First-principles data

Task: estimate the PBEsol result for a MgIrZn<sub>2</sub>(100) slab (I-4m2, tetragonal) (5.6 Å thick).
Answer: theoretical bandgap 0.00 eV

Q: What does HSE06 give for Cr substituting for Mo in Nb2MoSi2 (P4/mbm) (1 in 6)?
A: The substitutional energy is 0.46 eV.

Q: What does r2SCAN give for RbCu<sub>4</sub>P<sub>2</sub> (R-3m, rhombohedral)?
A: The E<sub>form</sub> is -0.25 eV/atom.

Q: What does r2SCAN give for Sr<sub>2</sub>Au<sub>3</sub>Zn<sub>5</sub> (Ibam, orthorhombic)?
A: The mean net atomic charge of Sr from Bader analysis is 1.44 e, the mean net atomic charge of Au from Bader analysis is -1.08 e and the mean net atomic charge of Zn from Bader analysis is 0.07 e.

Task: estimate the r2SCAN result for Hf<sub>3</sub>BC<sub>2</sub> (Cmcm, orthorhombic).
Answer: G 169 GPa and Young modulus 406 GPa

Q: What does r2SCAN+U give for CuCo<sub>2</sub>O<sub>4</sub> (P2<sub>1</sub>/c, monoclinic)?
A: The volume per atom is 9.1 A^3/atom.

Q: What does HSE06 give for FeGaO3 (R-3)?
A: The maximum on-site magnetic moment is 3.99 Bohr magnetons, the μ<sub>0M</sub> is 0.00 T and the energy of the lowest non-ferromagnetic order relative to the ferromagnetic state is -11 meV per magnetic atom.
In experiments on FeGaO3 (Pc2_1n, Pna21), the ordered moment is 3.9 μB (for Fe, Fe1 site). In experiments on FeGaO3 (orthorhombic Pc2_1n, Pna21), the saturation moment per atom is 0.09 μB (ceramic, 5 K, vibrating sample magnetometry).

Task: estimate the PBEsol on HSE06 bands result for electrons in 1T-ZrS2 (P-3m1).
Answer: drift mobility at 300 K 30 cm² V⁻¹ s⁻¹, weighted mobility (T = 300 K) 89 cm² V⁻¹ s⁻¹, D(300 K) 0.78 cm²/s, carrier momentum relaxation time τ<sub>m</sub> at T = 300 K 12 fs, acoustic-phonon resistivity share ρ<sub>ac</sub>/ρ to the nearest 5% 10 and conductivity effective mass at 300 K 0.73 m_0

Task: estimate the r2SCAN + spin-orbit coupling result for electrons in SnGe2O6 (C2/c).
Answer: highest power factor normalised by the relaxation time at 300 K 2.4 ×10¹⁰ W/(m K² s), highest power factor normalised by the relaxation time at 600 K 6.7 ×10¹⁰ W/(m K² s) and highest power factor normalised by the relaxation time at 900 K 12 ×10¹⁰ W/(m K² s)

Q: What does r2SCAN+rVV10 shifted to the HSE06 gap give for C<sub>18</sub>H<sub>10</sub>F<sub>2</sub>N<sub>2</sub>O (P-1, triclinic)?
A: The direct absorption edge (α = 1 μm⁻¹) is 3.78 eV, the theoretical absorption onset relative to the band gap is 0.01 eV, the direct absorption edge (α = 10 μm⁻¹) is 3.80 eV, the α at 589 nm (direct transitions only) is 0.00 per μm and the limiting efficiency of a 0.5-micrometre-thick solar cell based on the direct absorption spectrum is 0.3 %.

Q: What does r2SCAN+rVV10 give for triclinic C13H11CoNO6 (P-1)?
A: The mean net atomic charge of N from Bader analysis is -1.36 e, the mean net atomic charge of H from Bader analysis is 0.29 e, the mean net atomic charge of Co from Bader analysis is 1.40 e, the mean net atomic charge of C from Bader analysis is 0.33 e and the mean net atomic charge of O from Bader analysis is -1.26 e.

Q: What does r2SCAN+rVV10 give for C<sub>16</sub>H<sub>10</sub>Br<sub>12</sub> (P-1, triclinic)?
A: The 45 component of the elastic stiffness tensor in Voigt notation is -0.9 GPa, the 46 component of the elastic stiffness tensor in Voigt notation is 0.7 GPa and the 56 component of the elastic stiffness tensor in Voigt notation is -0.2 GPa.

Q: What does HSE06 give for In<sub>2</sub>Ga<sub>3</sub>P<sub>3</sub>S<sub>3</sub> (Pmm2, orthorhombic)?
A: The theoretical bandgap is 2.16 eV.

Task: estimate the r2SCAN+rVV10 result for an In<sub>2</sub>GeTe(101) slab (I-42d, tetragonal) (outermost layer half a layer of In, subsurface Te).
Answer: vertical relaxation of surface indium (negative towards the centre of the slab) -1.14 Å

Task: estimate the r2SCAN shifted to the HSE06 gap result for PbInF<sub>4</sub> (P-1, triclinic).
Answer: direct absorption edge (α = 1 μm⁻¹) 3.77 eV, theoretical absorption onset relative to the band gap 0.06 eV, direct absorption edge (α = 10 μm⁻¹) 4.07 eV, α at 589 nm (direct transitions only) 0.00 per μm and limiting efficiency of a 0.5-micrometre-thick solar cell based on the direct absorption spectrum 0.3 %

Task: estimate the r2SCAN result for BaAgZn<sub>3</sub> (Fmm2, orthorhombic).
Answer: reflectance at 450 nm 69 %, reflectance at 550 nm 70 %, reflectance at 633 nm 70 % and reflectance at 650 nm 71 %